DFT results

crystal & symmetry & system & functional & result & measured \\
\hline
Ru$_2$Ge$_3$ & Pbcn & Sb-on-Ge substitution, 8d: 0.07, 0.22, 0.96 & r2SCAN with HSE06 band edges & transition level above valence band (+1/0) 0.86 eV; transition level below conduction band (+1/0) 0.01 eV & - \\
silver bismuth selenide & I4$_1$/amd & - & hybrid DFT (HSE06) & theoretical least direct gap 0.39 eV; theoretical band gap with spin-orbit coupling 0.00 eV & AgBiSe2 (P-3m1): band gap = 0.6 eV (at an unstated temperature) \\
CsZn₄P₃ (cesium zinc phosphide) & P4/mmm & -1.2% uniaxial strain along [001] & DFT (PBEsol) & lowest optical phonon at the zone centre (negative if imaginary) 50.48 cm⁻¹ & - \\
Ca$_4$AuSb$_3$ & C2/m & - & DFT (r2SCAN) & density 4.62 g/cm³; energy above competing phases 57 meV/atom; cohesive energy 3.48 eV/atom & - \\
HgZnSe$_2$ & Pna2$_1$ & conduction electrons & HSE06+SOC & Seebeck coefficient at 900 K (doping 1e+18 per cm³) -330 μV/K; Seebeck coefficient at 900 K (doping 1e+19 per cm³) -156 μV/K & - \\
Rb6PbCl8 & R-3 & - & hybrid DFT (HSE06) & theoretical least direct gap 5.51 eV; theoretical band gap with spin-orbit coupling 4.62 eV; theoretical least direct gap with spin-orbit coupling 4.66 eV & - \\
C$_{12}$H$_{22}$Br$_2$MgN$_{10}$O$_6$ & P$\bar{1}$ & - & r2SCAN+rVV10 shifted to the HSE06 gap & refractive index at 589 nm (at 27° from a) 1.52; refractive index at 589 nm (at 14° from c) 1.82; refractive index at 589 nm (at 51° from b) 1.94 & - \\
SrAlSiH & P3m1 & - & hybrid DFT (HSE06) & theoretical least direct gap 1.72 eV; theoretical band gap with spin-orbit coupling 1.13 eV & optical gap = 0.63 eV (at an unstated temperature, by optical absorption) \\
2H-tungsten diselenide & - & O-vacancy pair (O$_{\mathrm{Se}}$–V$_{\mathrm{Se}}$) & hybrid DFT (HSE06) & net spin moment (charge 0) 0 μB; net spin moment (charge -1) 1 μB & - \\
Ti3NbAl2 & P-3m1 & - & DFT (r2SCAN) & unscreened plasma energy of free electrons 2.87 eV; least unscreened plasma energy over polarisations 2.67 eV; lowest plasmon 17.13 eV; sunlight absorbed by an opaque piece 44 %; daylight through a 10 nm film 20 %; width of hyperbolic range 0.00 eV & - \\
Nb$_4$VRh$_5$ & P4/mmm & +1.5% biaxial strain parallel to (001) & PET-OMat-S (machine-learned potential) & volume 16 Å³ per atom & - \\
CrCo$_2$Pd$_6$ & Fmmm & - & DFT (r2SCAN) & magnetisation 0.17 T; spin polarisation at Fermi level -53 % & - \\
beta-zinc diphosphide & P2$_1$/c & S-on-P substitution, at (0.38, 0.57, 0.72) on a 4e lattice site & r2SCAN with HSE06 band edges & zero phonon line (electron capture at charge +1) 0.88 eV; relaxation energy (electron capture at charge +1) 0.30 eV; mean phonon energy (electron capture at charge +1) 26 meV; lower bound on the Huang Rhys factor (electron capture at charge +1) 11.6; classical barrier to nonradiative capture (electron capture at charge +1) 0.28 eV; emission peak if radiative (electron capture at charge +1) 0.58 eV & - \\
KGdSiS$_4$ & P2$_1$ & - & r2SCAN+rVV10 & bulk modulus 30 GPa & - \\
alpha-Pt$_{12}$Si$_5$ & - & - & DFT (r2SCAN) & elastic constant (C11) 313 GPa; elastic constant (C12) 194 GPa; elastic constant (C13) 158 GPa; elastic constant (C33) 329 GPa; elastic constant (C44) 27.7 GPa; elastic constant (C66) 49.4 GPa & - \\
NaSbBr4 & C2 & - & r2SCAN+rVV10 & volume 32 Å³ per atom & - \\
CaHf5TiTaCo7Sb8 & R3m & - & DFT (PBEsol) & bulk modulus 126 GPa & - \\
Rb$_3$LiPb$_2$F$_9$ & P$\bar{3}$m1 & - & DFT (r2SCAN) & formation energy -2.7 eV per atom & - \\
calcium pyrotantalate & Fd$\bar{3}$m & holes & HSE06+SOC & highest power factor over relaxation time (300 K) 15 ×10¹⁰ W/(m K² s); highest power factor over relaxation time (600 K) 24 ×10¹⁰ W/(m K² s); highest power factor over relaxation time (900 K) 25 ×10¹⁰ W/(m K² s) & - \\
aluminum nitride & - & Y-vacancy pair (Y$_{\mathrm{Al}}$–V$_{\mathrm{N}}$) & hybrid DFT (HSE06) & binding energy (positive if they attract) (Y_Al(0) + v_N(+3) → Y_Al–v_N(+3)) 1.15 eV; binding energy (positive if they attract) (Y_Al(0) + v_N(+2) → Y_Al–v_N(+2)) 1.14 eV; binding energy (positive if they attract) (Y_Al(0) + v_N(+1) → Y_Al–v_N(+1)) 0.83 eV; binding energy (positive if they attract) (Y_Al(0) + v_N(0) → Y_Al–v_N(0)) 1.31 eV; binding energy (positive if they attract) (Y_Al(0) + v_N(-1) → Y_Al–v_N(-1)) 1.74 eV; binding energy (positive if they attract) (Y_Al(0) + v_N(-2) → Y_Al–v_N(-2)) 1.96 eV & - \\
Hf$_3$RhSi$_3$ & Cmcm & - & DFT (r2SCAN) & permittivity at 633 nm (ε1) 2.8; permittivity at 633 nm (ε2) 17 & - \\
Mo$_2$IrPd & Pmm2 & - & DFT (r2SCAN) & volume 15 Å³ per atom & - \\
InSn & P4/mmm & - & r2SCAN+rVV10 & plasma frequency along a 10.75 eV; plasma frequency along b 10.75 eV; plasma frequency along c 9.64 eV; highest plasma frequency of any direction 10.75 eV & - \\
CuZnAs$_2$O$_7$ & P2$_1$/c & - & DFT (r2SCAN) & bulk modulus 110 GPa & - \\
Sr$_5$Ag$_2$O$_8$ & I4/mmm & - & r2SCAN shifted to the HSE06 gap & refractive index at long wavelengths 2.15; electronic permittivity 4.63; refractive index at 589 nm 2.28; birefringence at long wavelengths 0.404; birefringence at 589 nm 0.535; onset of direct absorption at 1 per μm 3.01 eV & - \\
CrSbS$_4$ & C2/m & - & r2SCAN+rVV10 shifted to the HSE06 gap & refractive index at long wavelengths 3.00; electronic permittivity 8.99; refractive index at 589 nm 3.71; birefringence at long wavelengths 0.487; birefringence at 589 nm 1.508; onset of direct absorption at 1 per μm 1.57 eV & - \\
VB$_4$O$_7$ & Cmcm & - & hybrid DFT (HSE06) & theoretical least direct gap 3.76 eV & - \\
Ca2MnFeO5 & Pnma & - & r2SCAN+U & electron density of states mass 1.8 m_e; effective density of conduction states at 300 K 6.1e+19 per cm³; distance to the next conduction band of its spin 0.00 eV; hole mass 6.7 m_e; hole density of states mass 6.2 m_e; effective density of valence states at 300 K 3.8e+20 per cm³ & - \\
EuVNiAs$_2$ & I$\bar{4}$m2 & - & DFT (PBEsol) & lowest optical phonon at the zone centre (negative if imaginary) 91.08 cm⁻¹ & - \\
ScRh4CuAl2 & P4/mmm & - & DFT (r2SCAN) & mean interband ε2 from 800 to 2500 nm 28 & - \\
RhSiTe & P2$_1$/c & - & r2SCAN shifted to the HSE06 gap & theoretical onset above band gap 0.23 eV; onset of direct absorption at 10 per μm 1.45 eV; direct absorption at 589 nm 31 per μm; efficiency of an ideal solar cell 0.5 μm thick by direct absorption 24.8 % & - \\
Ni$_2$Pd & Pnma & - & DFT (r2SCAN) & magnetisation 0.59 T; spin polarisation at Fermi level -77 % & - \\